At the SOGGA level, Mg5ZrPd3Zn3 [Imm2] shows a mean atomic volume of 16.6 Å³ per atom.
At the r²SCAN level, Mo3VNa2K2O12 [Cc] shows a mean atomic volume of 14.9 Å³ per atom.
At the HSE06 level, CuLa3SiS7 [P63] shows a mean atomic volume of 22.5 Å³ per atom.
At the r²SCAN+rVV10 level, bismuthinite (Bi2S3) [Pnma] shows a mean atomic volume of 25.1 Å³ per atom. In experiments on Bi2S3 (Pnma), the volume is 25.35 Å³/atom (diffraction).
According to r²SCAN, Y2Pt4Al3Sn [P-4m2] has a mean atomic volume of 18.9 Å³ per atom.
At the PBEsol+U level, PuCaO4 [R-3m] shows a mean atomic volume of 12.7 Å³ per atom.
According to r²SCAN, NaSi2P3 [C2] has a mean atomic volume of 20.8 Å³ per atom.
At the r²SCAN level, AlLiNa2F6 [P21/c] shows a mean atomic volume of 10.3 Å³ per atom. In the lab, it shows a volume of 10.63 Å³/atom (293 K, diffraction).
According to LDA, InSb [Cmcm] has a mean atomic volume of 27.1 Å³ per atom. Experiment gives InSb (F-43m) a volume of 33.98 Å³/atom (diffraction).
At the HISS level, MoPt2-type Ni2V ((001) plane strained biaxially by +2.4%) shows a mean atomic volume of 11.2 Å³ per atom. Experimentally, unstrained Ni2V (Immm) has a volume of 11.57 Å³/atom (diffraction).
According to rVV10, Pb4Mg2I11Br [Pm] has a mean atomic volume of 39.3 Å³ per atom.
According to r²SCAN, Ti4SiN3 [P63/mmc] has a mean atomic volume of 10.9 Å³ per atom.
According to rVV10, NbTaSe2S2 [Pm] (m/n superlattice, m = 2, n = 2) has a mean atomic volume of 21.6 Å³ per atom.
At the r²SCAN level, Ga4HgP4Te [R3m] shows a mean atomic volume of 22.6 Å³ per atom.
At the PBEsol level, InKSe [Cmcm] shows a mean atomic volume of 30.8 Å³ per atom.
According to PBEsol, Mg4SnTe5 [Immm] has a mean atomic volume of 27.0 Å³ per atom.